Simulation summary

Q: What does DFT-PBEsol give for the (100) surface of Si2CGe (space group Pmn21) (5.0 Å film)?
A: The DOS near E$_{F}$ (about ±0.2 eV) is 0.444 states/eV per atom.

Q: What does DFT (r2SCAN) give for tetragonal Cu$_{2}$MoRu (space group P4/mmm)?
A: The DOS near E$_{F}$ (about ±0.2 eV) is 0.711 states/eV per atom, the ⟨v$_{F}$⟩ is 3.612 10⁵ m/s, the Voigt–Reuss–Hill shear modulus is 73.02 GPa, the VRH Young's modulus is 197.8 GPa, the elastic stiffness c11 is 325.8 GPa and the elastic stiffness c12 is 211.5 GPa.

Q: What does MS2 give for V3Sb (space group Pm-3n) (on the lattice of Nb3Sb) (remark: doubtful)?
A: The DOS near E$_{F}$ (about ±0.2 eV) is 0.549 states/eV per atom.

Q: What does r2SCAN+D4+SOC give for a tetragonal Sr$_{2}$Cu$_{6}$P$_{5}$(101) slab (space group I4/mmm) (8.1 Å thick film) (remark: doubtful)?
A: The DOS near E$_{F}$ (about ±0.2 eV) is 0.246 states/eV per atom.

Task: estimate the DFT-PBEsol result for fcc lanthanum (space group Fm$\bar{3}$m) (+2% equibiaxial strain in (001)).
Answer: DOS near E$_{F}$ (about ±0.2 eV) 1.831 states/eV per atom, ⟨v$_{F}$⟩ 4.460 10⁵ m/s, Drude ħω_p (rms average over x, y and z) 5.864 eV, ab-plane unscreened plasma frequency 5.865 eV, free-carrier plasma energy in the c direction 5.862 eV and ρ × λ (directional average) 7.179 10⁻¹⁶ Ω m²

Q: What does DFT-PBE give for cubic IrAl$_{3}$ (space group Pm$\bar{3}$m)?
A: The DOS near E$_{F}$ (about ±0.2 eV) is 0.267 states/eV per atom and the ⟨v$_{F}$⟩ is 9.304 10⁵ m/s.

Task: estimate the DFT-PBEsol result for Cr3Si-type V$_{3}$Ge (in the V$_{3}$Si lattice).
Answer: DOS near E$_{F}$ (about ±0.2 eV) 1.457 states/eV per atom and largest local spin magnetic moment μ$_{spin}$ 0.000 μ_B

Task: estimate the DFT-PBE result for hexagonal hafnium diboride.
Answer: DOS near E$_{F}$ (about ±0.2 eV) 0.100 states/eV per atom, Drude ħω_p (rms average over x, y and z) 4.718 eV, ab-plane unscreened plasma frequency 4.783 eV, free-carrier plasma energy in the c direction 4.586 eV, ρ × λ (directional average) 21.55 10⁻¹⁶ Ω m² and in-plane ρλ product 21.04 10⁻¹⁶ Ω m²

Task: estimate the DFT-PBEsol result for a sheet of CdSiSeTe2 (two layers, turned 180°, Te over Se) (remark: doubtful).
Answer: DOS near E$_{F}$ (about ±0.2 eV) 0.380 states/eV per atom

Q: What does DFT-PBE give for hexagonal Mo$_{2}$AsSb (space group P$\bar{6}$m2)?
A: The DOS near E$_{F}$ (about ±0.2 eV) is 0.559 states/eV per atom and the ⟨v$_{F}$⟩ is 4.729 10⁵ m/s.

Task: estimate the DFT-PBEsol result for α-hafnium ([0001]–[11$\bar{2}$0] shear strain: +4.5%).
Answer: DOS near E$_{F}$ (about ±0.2 eV) 0.823 states/eV per atom, ⟨v$_{F}$⟩ 3.732 10⁵ m/s, Drude ħω_p (rms average over x, y and z) 4.197 eV, ρ × λ (directional average) 13.39 10⁻¹⁶ Ω m², strain-induced change in total energy 7.903 meV atom⁻¹ and shearing stress (τ) 2.409 GPa

Task: estimate the PBE+D4 result for tetragonal indium (In) (space group I4/mmm) (+1.5% (110) biaxial strain, out-of-plane dimension fixed).
Answer: DOS near E$_{F}$ (about ±0.2 eV) 0.459 states/eV per atom, ⟨v$_{F}$⟩ 14.62 10⁵ m/s, Drude ħω_p (rms average over x, y and z) 10.20 eV, ρ × λ (directional average) 7.462 10⁻¹⁶ Ω m² and average in-plane normal stress (+ tensile, − compressive) 1.333 GPa
Measurements on unstrained In (I4/mmm) find a plasma energy of 10.9 eV (unrestricted Drude plus two-Lorentz fit).

Q: What does DFT-PBEsol give for hexagonal Ta$_{2}$VN$_{3}$ (space group P$\bar{6}$m2) (remark: doubtful)?
A: The DOS near E$_{F}$ (about ±0.2 eV) is 0.075 states/eV per atom.

Q: What does DFT (r2SCAN) give for NaCl-type indium monotelluride (at 6 GPa)?
A: The DOS near E$_{F}$ (about ±0.2 eV) is 0.422 states/eV per atom and the ⟨v$_{F}$⟩ is 10.63 10⁵ m/s.

Task: estimate the DFT (r2SCAN) result for IrRhAl2 (space group P3m1).
Answer: DOS near E$_{F}$ (about ±0.2 eV) 0.612 states/eV per atom, ⟨v$_{F}$⟩ 5.153 10⁵ m/s, Voigt–Reuss–Hill shear modulus 70.14 GPa, VRH Young's modulus 185.8 GPa, elastic stiffness c11 308.0 GPa and elastic stiffness c12 107.6 GPa

Task: estimate the DFT (r2SCAN) result for α-Sn (space group Fd-3m) (+0.5% biaxial strain in the (001) plane).
Answer: DOS near E$_{F}$ (about ±0.2 eV) 0.032 states/eV per atom, strain-induced change in total energy 0.376 meV atom⁻¹ and average in-plane normal stress (+ tensile, − compressive) 0.328 GPa

Q: What does DFT-PBEsol give for a monoclinic TaMo$_{3}$N$_{4}$(010) slab (space group C2/m) (7.2 Å thick film)?
A: The DOS near E$_{F}$ (about ±0.2 eV) is 0.557 states/eV per atom.

Q: What does DFT-PBE give for cubic LiHg (space group Pm$\bar{3}$m) (in the LiPb lattice)?
A: The DOS near E$_{F}$ (about ±0.2 eV) is 0.382 states/eV per atom and the ⟨v$_{F}$⟩ is 10.38 10⁵ m/s.

Task: estimate the DFT (r2SCAN) result for rhombohedral Li$_{5}$Zn$_{2}$ (space group R$\bar{3}$m) (in the Li$_{5}$Sn$_{2}$ lattice).
Answer: DOS near E$_{F}$ (about ±0.2 eV) 0.438 states/eV per atom

Q: What does revPBE give for CrB-type calcium monosilicide?
A: The DOS near E$_{F}$ (about ±0.2 eV) is 0.443 states/eV per atom.

Q: What does DFT-PBEsol give for hexagonal vanadium diboride (VB$_{2}$) (space group P6/mmm) (in the TaB$_{2}$ lattice)?
A: The DOS near E$_{F}$ (about ±0.2 eV) is 0.582 states/eV per atom, the ⟨v$_{F}$⟩ is 3.831 10⁵ m/s, the Voigt–Reuss–Hill shear modulus is 149.1 GPa, the VRH Young's modulus is 333.6 GPa, the elastic stiffness c11 is 453.3 GPa and the elastic stiffness c12 is 43.86 GPa.
Experimentally, unstrained VB2 (P6/mmm) has a Young's modulus of 510 GPa.

Task: estimate the DFT-PBE result for cubic nickel disilicide (NiSi$_{2}$) (space group Fm$\bar{3}$m) (at 2 GPa).
Answer: DOS near E$_{F}$ (about ±0.2 eV) 0.296 states/eV per atom and ⟨v$_{F}$⟩ 6.756 10⁵ m/s

Q: What does DFT (LDA) give for hcp Y (space group P63/mmc)?
A: The DOS near E$_{F}$ (about ±0.2 eV) is 1.900 states/eV per atom and the ⟨v$_{F}$⟩ is 2.613 10⁵ m/s.

Task: estimate the DFT-PBE result for L10 NiCu (space group P4/mmm) (remark: doubtful).
Answer: DOS near E$_{F}$ (about ±0.2 eV) 1.138 states/eV per atom